Calculated properties

Q: What does DFT (PBEsol) give for hexagonal cupric sulfide (CuS) in P6̄m2, #187?
A: The magnetic moment per atom is 0.00 μB per atom.

Task: estimate the hybrid DFT (HSE06) result for monoclinic BaBePO₄F in Cc, #9.
Answer: computed direct gap Eg^dir 8.34 eV

Task: estimate the DFT (PBEsol) result for MgCdSe₂ on −0.5%-strained In₂PAs (cation first).
Answer: magnitude of the lattice strain in the barrier layer 0.947 %

Q: What does optB88-vdW give for a sheet of 2H-NbS2 in P63/mmc (1 layer)?
A: The cleaving energy is 0.46 J/m2.

Task: estimate the DFT (r2SCAN) result for ThAl2 in Fd-3m.
Answer: formation enthalpy -0.44 eV atom⁻¹
In experiments on ThAl2 (P6/mmm), the formation enthalpy is -140 kJ/mol (298 K, direct synthesis calorimetry).

Task: estimate the DFT (PBEsol) result for tetragonal AlGa₂PAs₂ in I4̄m2, #119.
Answer: compression modulus 75 GPa

Q: What does DFT (r2SCAN) give for orthorhombic Rh₃U₂Si₅ in Ibam, #72?
A: The maximum local magnetic moment is 2.27 μ_B, the μ_0M_s is 0.00 T, the absolute value of the spin polarization at EF is 0.0 % and the energy by which FM order is favored over the best competing order is -44 meV per magnetic atom.

Q: What does r2SCAN+D4 give for a neutral N vacancy in tetragonal AlInN₂ in I4̄2d, #122 (32-atom supercell) (remark: doubtful)?
A: The total magnetic moment per cell is 0.375 μ_B and the largest atomic spin magnetic moment is 0.023 μ_B.